- Na4Al3Si3ClO12 (P-43n, Z = 2, diffraction): unit-cell volume (measured) 700.4 Å³, or 15.23 Å³ per atom
- C8H5NiS3Se2 (P21, Z = 2, 293 K, diffraction): unit-cell volume (measured) 568.8 Å³, or 14.97 Å³ per atom
- Fe(OH)2 (hexagonal, P-3m1, 5 atoms per cell): unit-cell volume (measured) 42.33 Å³, or 8.47 Å³ per atom
- C12H10CoKN10 (C2/c, 136 atoms per cell, 93 K, diffraction): unit-cell volume (measured) 1643 Å³, or 12.08 Å³ per atom
- CrSb (NiAs type, P63/mmc, 4 atoms per cell): unit-cell volume (measured) 81.39 Å³, or 20.35 Å³ per atom
- GaSb (sphalerite, F-43m, Z = 4, single crystal, whisker, electron diffraction): unit-cell volume (measured) 224.8 Å³, or 28.09 Å³ per atom
- Yb4Cl6O (P63mc, Z = 2, diffraction): unit-cell volume (measured) 499.4 Å³, or 22.70 Å³ per atom
- CeO2 (fluorite, Fm-3m, Z = 4): unit-cell volume (measured) 157.6 Å³, or 13.14 Å³ per atom
- LaTeAs (Pnma, 12 atoms per cell, 153 K, diffraction): unit-cell volume (measured) 336.7 Å³, or 28.05 Å³ per atom
- K2BH5C4O7 (P212121, Z = 4, 296 K, diffraction): unit-cell volume (measured) 892.1 Å³, or 11.74 Å³ per atom
- YTiO3 (Pnma, Z = 4, 290 K, X-ray diffraction): unit-cell volume (measured) 231.8 Å³, or 11.59 Å³ per atom
- LiHgPO4 (P-421m, 14 atoms per cell, 293 K, diffraction): unit-cell volume (measured) 170 Å³, or 12.14 Å³ per atom